First-principles data

| compound | space group | method | result | measured |
|---|---|---|---|---|
| copper | No. 225 | HSEsol | polycrystalline shear modulus G 54.2 GPa; E (polycrystalline average) 145 GPa; aggregate Poisson's ratio 0.337; elastic stiffness coefficient c11 182 GPa; elastic stiffness coefficient c12 131 GPa; elastic stiffness coefficient c13 131 GPa | shear modulus = 46 GPa (99.90% pure), Young's modulus = 117 GPa (hard temper), Poisson's ratio = 0.35 (fcc, 293 K), C11 = 168 GPa (fcc, single crystal, 298 K), C12 = 121 GPa (single crystal, 300 K) |
| molybdenum borocarbide | No. 63 | BLYP | polycrystalline shear modulus G 158 GPa; E (polycrystalline average) 399 GPa; aggregate Poisson's ratio 0.265; elastic stiffness coefficient c11 465 GPa; elastic stiffness coefficient c12 191 GPa; elastic stiffness coefficient c13 184 GPa | Young's modulus = 460 GPa (orthorhombic) |
| calcite (calcium carbonate) | - | r2SCANh | polycrystalline shear modulus G 34.0 GPa; E (polycrystalline average) 89.8 GPa; aggregate Poisson's ratio 0.322; elastic stiffness coefficient c11 162 GPa; elastic stiffness coefficient c12 66.7 GPa; elastic stiffness coefficient c13 61.4 GPa | shear modulus = 32.28 GPa (calcite, 298 K, Hill average from measured single-crystal stiffnesses, ultrasonic pulse), Young's modulus = 88.3 GPa (polycrystal, pressed powder compact, 8 um particles, extrapolated to zero porosity, beam bending), Poisson's ratio = 0.309 (295 K, Voigt-Reuss-Hill average of measured elastic constants), C11 = 144 GPa (calcite), C12 = 54.2 GPa (calcite, single crystal), C13 = 54.64 GPa (calcite, single crystal, 300 K) |
| zinc telluride | No. 216 | r2SCAN+D4 | polycrystalline shear modulus G 25.5 GPa; E (polycrystalline average) 65.5 GPa; aggregate Poisson's ratio 0.287; elastic stiffness coefficient c11 73.2 GPa; elastic stiffness coefficient c12 40.5 GPa; elastic stiffness coefficient c13 40.5 GPa | shear modulus = 23.5 GPa, Young's modulus = 61.1 GPa, Poisson's ratio = 0.31, C11 = 72.2 GPa (cubic), C12 = 40.8 GPa (zincblende, 298 K) |
| rocksalt tantalum carbide | - | optB88-vdW | polycrystalline shear modulus G 217 GPa; E (polycrystalline average) 533 GPa; aggregate Poisson's ratio 0.228; elastic stiffness coefficient c11 724 GPa; elastic stiffness coefficient c12 127 GPa; elastic stiffness coefficient c13 127 GPa | shear modulus = 220 GPa (B1, 300 K), Young's modulus = 579 GPa, Poisson's ratio = 0.24 (298 K), C11 = 550 GPa (B1, single crystal, neutron data), C12 = 150 GPa (B1, single crystal, neutron data) |
| hexagonal close-packed zinc | - | GGA-PBEsol | polycrystalline shear modulus G 45.5 GPa; E (polycrystalline average) 116 GPa; aggregate Poisson's ratio 0.274; elastic stiffness coefficient c11 195 GPa; elastic stiffness coefficient c12 54.1 GPa; elastic stiffness coefficient c13 66.7 GPa | shear modulus = 40.1 GPa (single crystal, Hill average of measured single-crystal constants), Young's modulus = 100 GPa (298 K), Poisson's ratio = 0.25 (hcp), C11 = 165 GPa (hcp (Mg type), single crystal), C12 = 34.2 GPa (hcp), C13 = 50.1 GPa (hcp) |
| defect stannite HgIn2Te4 | - | revPBE | polycrystalline shear modulus G 11.0 GPa; E (polycrystalline average) 27.4 GPa; aggregate Poisson's ratio 0.242; elastic stiffness coefficient c11 28.4 GPa; elastic stiffness coefficient c12 16.7 GPa; elastic stiffness coefficient c13 11.3 GPa | C11 = 43.1 GPa (defect stannite, single crystal, ultrasonic pulse superposition), C12 = 25.4 GPa (defect stannite, single crystal, 77 K or room temperature, ultrasonic pulse superposition), C13 = 21.8 GPa (defect stannite, single crystal, ultrasonic pulse superposition) |
| spessartine garnet Mn3Al2Si3O12 | - | BLYP | polycrystalline shear modulus G 77.4 GPa; E (polycrystalline average) 198 GPa; aggregate Poisson's ratio 0.280; elastic stiffness coefficient c11 256 GPa; elastic stiffness coefficient c12 97.0 GPa; elastic stiffness coefficient c13 97.0 GPa | shear modulus = 96.3 GPa (Brillouin scattering), Poisson's ratio = 0.274 (garnet, 298 K, Hill average from single-crystal constants, resonance), C11 = 310 GPa (295 K, Brillouin scattering), C12 = 113.5 GPa (spessartite, garnet, single crystal, 298 K, 95 mol% spessartite) |
| CeCu2Si2 | No. 139 | RPBE | polycrystalline shear modulus G 70.7 GPa; E (polycrystalline average) 173 GPa; aggregate Poisson's ratio 0.224; elastic stiffness coefficient c11 194 GPa; elastic stiffness coefficient c12 43.2 GPa; elastic stiffness coefficient c13 72.5 GPa | - |
| C-type lutetium oxide | - | r2SCANh | polycrystalline shear modulus G 76.3 GPa; E (polycrystalline average) 198 GPa; aggregate Poisson's ratio 0.300; elastic stiffness coefficient c11 252 GPa; elastic stiffness coefficient c12 122 GPa; elastic stiffness coefficient c13 122 GPa | shear modulus = 69.31 GPa (Mn2O3 type, polycrystal, 293 K, 96% dense, resonance), Young's modulus = 200 GPa (ceramic), Poisson's ratio = 0.287 (polycrystal, 95.7% dense, 293 K, sonic resonance) |
| rocksalt tin telluride | - | rev-vdW-DF2 | polycrystalline shear modulus G 28.6 GPa; E (polycrystalline average) 69.8 GPa; aggregate Poisson's ratio 0.220; elastic stiffness coefficient c11 123 GPa; elastic stiffness coefficient c12 0.6 GPa; elastic stiffness coefficient c13 0.6 GPa | shear modulus = 20.8 GPa (isotropic average of measured elastic constants), Young's modulus = 51.2 GPa (ultrasonic pulse echo), Poisson's ratio = 0.267 (isotropic average of measured elastic constants), C11 = 109.3 GPa (cubic, 293 K), C12 = 2.1 GPa (cubic, 293 K) |
| nitinol austenite | - | r2SCAN+D3 | polycrystalline shear modulus G 35.1 GPa; E (polycrystalline average) 99.0 GPa; aggregate Poisson's ratio 0.409; elastic stiffness coefficient c11 209 GPa; elastic stiffness coefficient c12 167 GPa; elastic stiffness coefficient c13 167 GPa | Young's modulus = 83 GPa (austenite, approximate), Poisson's ratio = 0.33 (austenite), C11 = 180 GPa (B2), C12 = 150 GPa (B2); TiNi (phase not stated): shear modulus = 27 GPa (parent (austenite) phase) |
| Re2C | No. 194 | revPBE | polycrystalline shear modulus G 261 GPa; E (polycrystalline average) 641 GPa; aggregate Poisson's ratio 0.228; elastic stiffness coefficient c11 711 GPa; elastic stiffness coefficient c12 216 GPa; elastic stiffness coefficient c13 195 GPa | - |
| rocksalt europium telluride | No. 225 | r²SCAN | polycrystalline shear modulus G 25.5 GPa; E (polycrystalline average) 62.1 GPa; aggregate Poisson's ratio 0.217; elastic stiffness coefficient c11 96.1 GPa; elastic stiffness coefficient c12 6.8 GPa; elastic stiffness coefficient c13 6.8 GPa | C11 = 93.6 GPa (single crystal, 77.6 K, ultrasonic velocities), C12 = 6.7 GPa (77.6 K) |
| strontium germanate | No. 221 | r2SCAN0 | polycrystalline shear modulus G 148 GPa; E (polycrystalline average) 362 GPa; aggregate Poisson's ratio 0.219; elastic stiffness coefficient c11 366 GPa; elastic stiffness coefficient c12 139 GPa; elastic stiffness coefficient c13 139 GPa | - |
| platinum | No. 225 | r²SCAN | polycrystalline shear modulus G 50.3 GPa; E (polycrystalline average) 142 GPa; aggregate Poisson's ratio 0.413; elastic stiffness coefficient c11 331 GPa; elastic stiffness coefficient c12 243 GPa; elastic stiffness coefficient c13 243 GPa | shear modulus = 61 GPa (polycrystal, 291 K, pure, cast), Young's modulus = 172 GPa (in tension), Poisson's ratio = 0.38 (293 K), C11 = 348.7 GPa (single crystal, 300 K, inelastic X-ray scattering), C12 = 251 GPa (fcc) |
| monoclinic Cu6Sn5 | - | r2SCAN+D3 | polycrystalline shear modulus G 46.0 GPa; E (polycrystalline average) 120 GPa; aggregate Poisson's ratio 0.301; elastic stiffness coefficient c11 172 GPa; elastic stiffness coefficient c12 67.8 GPa; elastic stiffness coefficient c13 63.9 GPa | shear modulus = 32.68 GPa (293 K, from Young's modulus and Poisson's ratio measured in compression), Young's modulus = 130 GPa (nanoindentation), Poisson's ratio = 0.31 (ultrasonic pulse-echo) |
| hcp Sc | P63/mmc | PBE0 | polycrystalline shear modulus G 43.8 GPa; E (polycrystalline average) 106 GPa; aggregate Poisson's ratio 0.209; elastic stiffness coefficient c11 121 GPa; elastic stiffness coefficient c12 44.9 GPa; elastic stiffness coefficient c13 17.6 GPa | shear modulus = 29.4 GPa (298 K), Young's modulus = 75.2 GPa (α, hcp, 300 K), Poisson's ratio = 0.279 (hcp, α, 298 K), C11 = 99.3 GPa (single crystal), C12 = 45.7 GPa (α, hexagonal close-packed, single crystal, 293 K, adiabatic), C13 = 29.4 GPa (295 K, measured values compiled by Hearmon) |
| potassium | No. 229 | optB88-vdW | polycrystalline shear modulus G 1.31 GPa; E (polycrystalline average) 3.55 GPa; aggregate Poisson's ratio 0.351; elastic stiffness coefficient c11 4.5 GPa; elastic stiffness coefficient c12 3.7 GPa; elastic stiffness coefficient c13 3.7 GPa | shear modulus = 1.3 GPa (bcc), Young's modulus = 3.4 GPa, Poisson's ratio = 0.35 (bcc), C11 = 3.715 GPa (single crystal), C12 = 3.15 GPa (single crystal) |
| Be3Al2Si6O18 beryl | - | vdW-DF2 | polycrystalline shear modulus G 72.6 GPa; E (polycrystalline average) 190 GPa; aggregate Poisson's ratio 0.306; elastic stiffness coefficient c11 282 GPa; elastic stiffness coefficient c12 115 GPa; elastic stiffness coefficient c13 106 GPa | shear modulus = 78.76 GPa (beryl, single crystal, 298 K, sample of density 2.724 g/cm3, Hill average from single-crystal elastic constants, ultrasonic pulse), Poisson's ratio = 0.306 (beryl, single crystal, 298 K, sample of density 2.724 g/cm3, Hill average from single-crystal elastic constants, ultrasonic pulse), C11 = 280 GPa (beryl, single crystal, adiabatic), C12 = 128.9 GPa (hexagonal, single crystal, 298 K), C13 = 114.5 GPa (beryl, single crystal, 298 K) |
| L12 NbRh3 | - | r2SCANh | polycrystalline shear modulus G 168 GPa; E (polycrystalline average) 422 GPa; aggregate Poisson's ratio 0.254; elastic stiffness coefficient c11 457 GPa; elastic stiffness coefficient c12 200 GPa; elastic stiffness coefficient c13 200 GPa | - |
| rocksalt yttrium monosulfide | No. 225 | revTPSS | polycrystalline shear modulus G 46.3 GPa; E (polycrystalline average) 120 GPa; aggregate Poisson's ratio 0.296; elastic stiffness coefficient c11 250 GPa; elastic stiffness coefficient c12 22.5 GPa; elastic stiffness coefficient c13 22.5 GPa | shear modulus = 48.9 GPa (from the elastic constants, on a single crystal), Young's modulus = 125.5 GPa (single crystal, isotropic average of ultrasonic single-crystal elastic constants), Poisson's ratio = 0.284 (single crystal, isotropic average of ultrasonic single-crystal elastic constants), C11 = 250 GPa, C12 = 20 GPa |
| W5B21 | No. 176 | rVV10 | polycrystalline shear modulus G 240 GPa; E (polycrystalline average) 560 GPa; aggregate Poisson's ratio 0.165 | - |
| cubic SrTiO3 | Pm-3m | r2SCAN0 | polycrystalline shear modulus G 133 GPa; E (polycrystalline average) 329 GPa; aggregate Poisson's ratio 0.234; elastic stiffness coefficient c11 381 GPa; elastic stiffness coefficient c12 118 GPa; elastic stiffness coefficient c13 118 GPa | shear modulus = 112.8 GPa (pulse-echo ultrasonics at ambient conditions), Young's modulus = 285 GPa, Poisson's ratio = 0.226 (perovskite, cubic, 298 K, Hill average of single-crystal constants, ultrasonic pulse), C11 = 318.1 GPa (cubic, single crystal), C12 = 103 GPa (cubic perovskite) |